{"formula": "Ag(111)/β-gallia-type Al2O3(100) stack", "xc": "r2SCAN+rVV10 with HSE06 band edges", "electron barrier [eV]": 2.66, "experimental value": "Ag on Al2O3: Schottky barrier for electrons = 2.71 eV (film, 77 K, 2.5 nm thermally grown AlOx tunnel barrier, Fowler-Nordheim tunnelling onset)"}
{"formula": "olivine lithium zinc bromide", "xc": "r2SCAN", "mean phonon frequency (Li) [cm-1]": 198, "mean phonon frequency (Zn) [cm-1]": 148, "mean phonon frequency (Br) [cm-1]": 99}
{"formula": "C8H8Cl2CuNO2", "sg": "P-1", "xc": "r2SCAN+rVV10", "energy above hull [meV/atom]": 181, "cohesive energy [eV/atom]": 4.80, "density [g/cm³]": 1.99}
{"formula": "Sr2MnZrO6", "sg": "Fm-3m", "xc": "r2SCAN+U", "energy above hull [meV/atom]": 0.0, "density [g/cm³]": 5.58}
{"formula": "RaAm(CO3)2F", "sg": "R-3m", "xc": "r2SCAN", "energy above hull [meV/atom]": 0.0, "cohesive energy [eV/atom]": 5.89, "density [g/cm³]": 6.99, "formation energy with spin-orbit coupling [eV/atom]": -2.548}
{"formula": "Ba5Te4Se", "sg": "No. 71", "case": "at 600 K", "xc": "r2SCAN+rVV10", "median free path (heat carriers) [nm]": 13, "median speed (heat carriers) [km/s]": 1.5, "median lifetime (heat carriers) [ps]": 7.3}
{"formula": "NaNpS2", "sg": "I41/amd", "xc": "r2SCAN", "energy above hull [meV/atom]": 7, "cohesive energy [eV/atom]": 4.76, "density [g/cm³]": 5.64, "formation energy with spin-orbit coupling [eV/atom]": -1.870}
{"formula": "Sn3Ge3N8", "sg": "No. 166", "xc": "PBEsol", "lowest optical phonon at the zone centre (negative if imaginary) [cm⁻¹]": 128.4}
{"formula": "MgZn7O8", "sg": "P3m1", "case": "electrons", "xc": "r2SCAN + SOC", "Seebeck coefficient at 300 K (doping 1e+18 per cm³) [μV/K]": -304, "Seebeck coefficient at 300 K (doping 1e+19 per cm³) [μV/K]": -129, "Seebeck coefficient at 300 K (doping 1e+20 per cm³) [μV/K]": -35}
{"formula": "Ca3In2O6", "sg": "Pmc21", "xc": "r2SCAN shifted to the HSE06 gap", "onset of direct absorption at 1 per μm [eV]": 4.10, "calculated onset above band gap [eV]": 0.30, "onset of direct absorption at 10 per μm [eV]": 5.18, "direct absorption at 589 nm [per μm]": 0.00, "efficiency of an ideal solar cell 0.5 μm thick by direct absorption [%]": 0.0}
{"formula": "cotunnite-type SnCl2", "sg": "Pnma", "xc": "rev-vdW-DF2", "lattice constant a [Å]": 7.709, "lattice constant b [Å]": 4.385, "lattice constant c [Å]": 9.194, "experimental value": "a = 7.793, b = 4.43, c = 9.207 Å (diffraction, on the paper's own axes)"}
{"formula": "a-Ga0.17Ge0.45Te0.12Se0.26", "xc": "r2SCAN+rVV10", "remark": "a learned potential made the glass; this method failed its lab check; its conductivities tend to be low", "Allen-Feldman thermal conductivity (600 K) [W/(m K)]": 0.235}
{"formula": "Sc2Fe intermetallic", "sg": "No. 139", "xc": "r2SCAN", "Curie Weiss temperature [K]": -0.71}
{"formula": "La3RuPd2 intermetallic", "sg": "No. 123", "xc": "r2SCAN", "interband ε2 (0.5 eV)": 49, "interband ε2 (0.75 eV)": 37, "interband ε2 (1 eV)": 27, "interband ε2 (1.25 eV)": 25, "interband ε2 (1.5 eV)": 24, "interband ε2 (2 eV)": 22}
{"formula": "BaZnO2", "sg": "Cmcm", "case": "+1% biaxial strain in the (010) plane", "xc": "PET-OMAD-S (machine-learned potential)", "mean lattice thermal conductivity at 300 K [W/(m K)]": 3.477, "mean lattice thermal conductivity at 300 K with a single isotope of each element [W/(m K)]": 3.494}
{"formula": "vanadium chromium boride VCr3B8", "sg": "No. 191", "xc": "HSE06", "volume [Å³/atom]": 7.8}
{"formula": "CdZn3SSe2Te", "sg": "No. 8", "xc": "evGW@r2SCAN", "calculated band gap [eV]": 2.30}
{"formula": "strontium manganese oxide Sr4Mn3O10", "sg": "No. 64", "xc": "r2SCAN+U", "net moment [μB/atom]": 0.00}
{"formula": "tungsten dioxide", "sg": "No. 187", "xc": "r2SCAN+rVV10", "density [g/cm³]": 9.72, "energy above competing phases [meV/atom]": 74, "cohesive energy [eV/atom]": 6.77, "experimental value": "WO2 (P21/c): cohesive energy = 6.63 eV per atom (atomization enthalpy at 298 K, from measured heats, thermochemical cycle); WO2 (monoclinic, P21/c): density = 10.8 g/cm³ (298 K)"}
{"formula": "Sr3TeS2", "sg": "No. 164", "xc": "r2SCAN + SOC", "valence spin splitting [meV]": 0.00, "valence spin splitting coefficient α [eV Å]": 0.00, "conduction spin splitting [meV]": 0.00, "conduction spin splitting coefficient α [eV Å]": 0.00}
{"formula": "zirconium(IV) sulfide", "sg": "No. 227", "xc": "LAK", "volume [Å³/atom]": 24.5}
{"formula": "Y2V3O9", "sg": "P21", "xc": "r2SCAN+U", "calculated band gap [eV]": 0.66}
{"formula": "half-Heusler BiCoZr", "xc": "the RPA on a second structure type (on r2SCAN's orbitals)", "relative energy of the PbFCl-type form by the RPA [meV per atom]": 309, "absolute RPA energy difference from the PbFCl-type form [meV per atom]": 309}
{"formula": "Zn2Rb2AsP", "sg": "No. 187", "case": "Rb monovacancy (V_Rb)", "xc": "HSE06", "transition level above valence band (0/-1) [eV]": 0.05, "transition level below conduction band (0/-1) [eV]": 1.13}